compound  space group  case  theory  remark  result  measured
C$_{13}$H$_{15}$N$_{3}$O$_{2}$  P$\bar{1}$, No. 2  -  r2SCAN+rVV10  -  mean C Bader volume 9.3 Å^3; mean H Bader volume 5.9 Å^3; mean O Bader volume 15.1 Å^3; mean N Bader volume 13.8 Å^3  -
MnCrB  Fddd, No. 70  -  DFT-r2SCAN  -  V/N 9.3 Å3/atom  -
Pb$_{2}$BaBr$_{6}$  P$\bar{3}$1m, No. 162  -  r2SCAN+rVV10  -  shear modulus μ 6 GPa; elastic modulus (E) 15 GPa  -
rutile SnO$_{2}$  P4$_{2}$/mnm, No. 136  complex formed by an O monovacancy and an O monovacancy  DFT-r2SCAN  at or just beyond a band edge in HSE06  double donor level (+2/+1) above E$_{v}$ 1.98 eV  -
Mo$_{4}$Ta$_{3}$  R$\bar{3}$m, No. 166  -  PET-OMAD-S (machine-learned potential)  -  minimum optical phonon frequency ω$_{min}$ at the Γ point (imaginary modes negative) 123.5 cm^-1  -
Pt$_{2}$CoNb  P4/mmm, No. 123  -  DFT-r2SCAN  -  Nb 4d projected DOS at the Fermi level (states/eV per Nb atom) 0.86; Co 3d projected DOS at the Fermi level (states/eV per Co atom) 0.46; Pt 5d projected DOS at the Fermi level (states/eV per Pt atom) 0.24  -
Cd5ZnSe5Te  P3  -  PET-OMat-S (machine-learned potential)  -  elastic constant C$_{44}$ 13.77 GPa; ν (Hill average) 0.338; isotropic aggregate V$_{P}$ 3.490 km/s; shear sound speed (polycrystalline) 1.726 km/s; θ$_{D}$ from elastic constants 186.2 K  -
LiCu2Si  Fm-3m  -  DFT-r2SCAN  -  V/N 11.6 Å3/atom  volume 12.04 Å³/atom (diffraction)